Computed values

compound & space group & system & functional & remark & atomic volume [Å³/atom] & lab value \\
\hline
BaGa2S2Se2 & Cccm, #66 & - & r2SCAN & - & 28 & - \\
Tl4ZrSe4 & C2/m & - & rev-vdW-DF2 & - & 29 & Tl4ZrSe4 (P-1): volume 28.50 Å³/atom (296 K, diffraction) \\
TaMo7 & Immm, #71 & - & r2SCAN & - & 16 & - \\
ZrPt2S6 & C2/m, #12 & - & r2SCAN+rVV10 & - & 20 & - \\
NbPt3S3Se5 & P3m1 & - & HSE06+D3(BJ) & - & 19 & - \\
NaCl-type zinc(II) sulfide & - & -1.6% (001) biaxial strain & LDA & - & 15 & unstrained ZnS (10-layer polytype, P63mc): volume 19.76 Å³/atom (diffraction) \\
triarsenic acid & P-1, #2 & - & r2SCAN+rVV10 & - & 10 & volume 10.29 Å³/atom (diffraction) \\
Hf2PtAl & Amm2, #38 & - & r2SCAN & - & 19 & - \\
BaRh3As2 & C2/m & - & r2SCAN & - & 20 & - \\
MnTeO4 & P2/c, #13 & - & r2SCAN+U & - & 12 & - \\
Ce4Y11S22 & C2/m, #12 & - & r2SCAN & - & 24 & - \\
MgCdSn2As4 & I-4, #82 & - & r2SCAN & - & 28 & - \\
silicon(IV) selenide & P4_2/mnm, #136 & - & r2SCAN & - & 22 & SiSe2 (Ibam): volume 28.28 Å³/atom (diffraction) \\
TaW2CN2 & P3m1, #156 & - & PET-OMat-S (machine-learned potential) & - & 11 & - \\
NbRuN & P4/nmm, #129 & - & BEEF-vdW & - & 12 & - \\
PbCl2-type ThS2 & Pnma & - & r2SCAN & - & 23 & volume 22.25 Å³/atom (diffraction) \\
Ba4BiSbO & Cmcm, #63 & - & r2SCAN+rVV10 & - & 36 & - \\
kilchoanite (tricalcium disilicate) & - & - & r2SCAN & - & 13 & volume 13.35 Å³/atom (diffraction) \\
Ca5MgS6 & C2/m, #12 & - & r2SCAN & - & 22 & - \\
PbO-type iron monotelluride & - & - & r2SCAN+rVV10, at 300 K with vibrations & - & 26 & FeTe (P63/mmc): volume 17.67 Å³/atom (diffraction) \\
Y2CTe & P6_3/mmc, #194 & - & r2SCAN & - & 22 & - \\
Li2TiO3 & Cmmm & - & WC & - & 9 & Li2TiO3 (C2/c): volume 8.86 Å³/atom (diffraction) \\
ZnPt2In & Pmm2, #25 & - & BEEF-vdW & - & 17 & - \\
SrPt5Si2 & Immm, #71 & - & r2SCAN & - & 17 & - \\
CuGeON & Pmc21 & - & r2SCAN & - & 13 & - \\
Hf3Ti3Ir2 & R32, #155 & - & MACE-MPA-0 (machine-learned potential) & doubtful: it relaxed to a cell whose proportions differ from the given one's by over 8% & 18 & - \\
BaY6Si3B6O24F2 & P3m1, #156 & - & r2SCAN & - & 11 & BaY6Si3B6O24F2 (P3): volume 10.99 Å³/atom (diffraction) \\
MoSe0.222S1.778 & P63/mmc & random alloy & r2SCAN+rVV10 & - & 18 & - \\
Ag5Al7 & Amm2, #38 & - & r2SCAN & - & 16 & - \\
NaAgSe & F-43m, #216 & - & PET-OMat-S (machine-learned potential) & - & 24 & - \\
LiInTeS & Cc, #9 & - & r2SCAN+rVV10 & - & 27 & - \\
ZrNbMoS5 & P-1, #2 & - & r2SCAN+rVV10 & - & 19 & - \\